{"compound": "intermetallic CaCoZn2Ga", "space_group": "P4/mmm, tetragonal", "method": "r2SCAN meta-GGA", "formation enthalpy [eV atom⁻¹]": -0.17}
{"compound": "Al4GaP3As2", "space_group": "Cm, monoclinic", "method": "SevenNet-l3i5 (machine-learned potential)", "formation enthalpy [eV atom⁻¹]": -0.55}
{"compound": "C15H10CdO6", "space_group": "P2/c", "system": "O vacancy, site 2e at 0 0.51 0.25, in equilibrium with the phases into which the crystal would decompose", "method": "r2SCAN+rVV10 with HSE06 band edges", "remark": "further charges may be stable", "defect formation energy at mid-gap [eV]": 1.25}
{"compound": "Ga2O3-In2O3-WO3 glass (molar ratio 42:26.1:31.9)", "method": "r2SCAN+rVV10", "remark": "a learned potential made the glass", "k_min(300 K) in the Cahill-Pohl model [W/mK]": 0.83, "Cahill minimum lattice thermal conductivity κ_min at high temperature [W/mK]": 0.91, "longitudinal speed of sound [km s⁻¹]": 4.57, "shear sound velocity [km s⁻¹]": 2.29}
{"compound": "AgAlO2 (silver aluminate)", "space_group": "Pna21, orthorhombic", "system": "+1.5% strain applied along the [010] axis", "expt.": "unstrained AgAlO2 (Pna21): volume = 12.73 Å³/atom (diffraction)", "method": "PET-MAD-S 1.6+D3(BJ) (machine-learned potential)", "volume [Å3/atom]": 12.7}
{"compound": "tantalum germanide (Ta2Ge)", "space_group": "Pnma, orthorhombic", "system": "(101) face", "method": "r2SCAN meta-GGA", "surface energy per unit area [J m⁻²]": 2.26}
{"compound": "magnesium vanadium sulfide (Mg3VS4)", "space_group": "P63/mmc, hexagonal", "system": "(11-20) face", "method": "r2SCAN+rVV10", "surface energy per unit area [J m⁻²]": 1.27}
{"compound": "intermetallic HfPdAg", "space_group": "I4mm, tetragonal", "method": "r2SCAN meta-GGA", "Pd quadrupolar coupling constant CQ (absolute value) [MHz]": 102, "position of the highest-frequency peak in the palladium NQR spectrum [MHz]": 30.6, "Vzz at the Ag nucleus [×10²¹ V/m²]": -4.69, "EFG asymmetry parameter η at the Ag site": 0.00}
{"compound": "MnI2", "space_group": "C2/m", "expt.": "MnI2 (trigonal, P-3m1): ordered moment = 4.6 μB (for Mn, 1.3 K)", "method": "MS1", "maximum spin magnetic moment on a single atom [Bohr magnetons]": 4.484}
{"compound": "Cu2CdSiSe4", "space_group": "Pmn21", "method": "r2SCAN meta-GGA", "remark": "signs depend on the cell's orientation", "SHG coefficient d33 [pm/V]": -31.9, "SHG coefficient d32 [pm/V]": 9.77, "SHG coefficient d31 [pm/V]": 9.73}
{"compound": "interface of PbHfO3 with BaHf0.75Ge0.25O3, (001) orientation, at the in-plane lattice constant of PbHfO3", "method": "a dielectric-dependent hybrid with spin–orbit coupling", "remark": "this method failed a lab check: barrier for electrons", "conduction-band edge of BaHf0.75Ge0.25O3 above that of PbHfO3 [eV]": 1.281}
{"compound": "zinc indium tin nitride (ZnIn2SnN4)", "space_group": "Pmn21, orthorhombic", "method": "HSE06 hybrid DFT", "calculated energy band gap [eV]": 1.05}
{"compound": "strontium aluminum tungsten oxide (Sr4Al6WO16)", "space_group": "I-43m, cubic", "system": "conduction-band electrons", "method": "HSE06 with spin–orbit coupling", "thermopower S with 1e+18 carriers/cm³ at room temperature [μV K⁻¹]": -418, "thermopower S with 1e+19 carriers/cm³ at room temperature [μV K⁻¹]": -225, "thermopower S with 1e+20 carriers/cm³ at room temperature [μV K⁻¹]": -75}
{"compound": "Zr3SiO8", "space_group": "I-42m, tetragonal", "method": "PBE0", "calculated largest eigenvalue gap in the neighborhood of the Fermi level [eV]": 6.464, "calculated energy gap between occupied and unoccupied states [eV]": 6.464}
{"compound": "intermetallic V2Mo", "space_group": "I4/mmm, tetragonal", "method": "DFT (PBEsol)", "DOS near EF (about ±0.2 eV) [states/eV per atom]": 1.149, "mean Fermi velocity ⟨vF⟩ [10⁵ m/s]": 4.148}
{"compound": "rhodium zinc germanide (Rh4Zn3Ge)", "space_group": "P4/mmm, tetragonal", "method": "r2SCAN meta-GGA", "shortest Rh–Ge distance [Å]": 2.57, "shortest Rh–Zn distance [Å]": 2.57}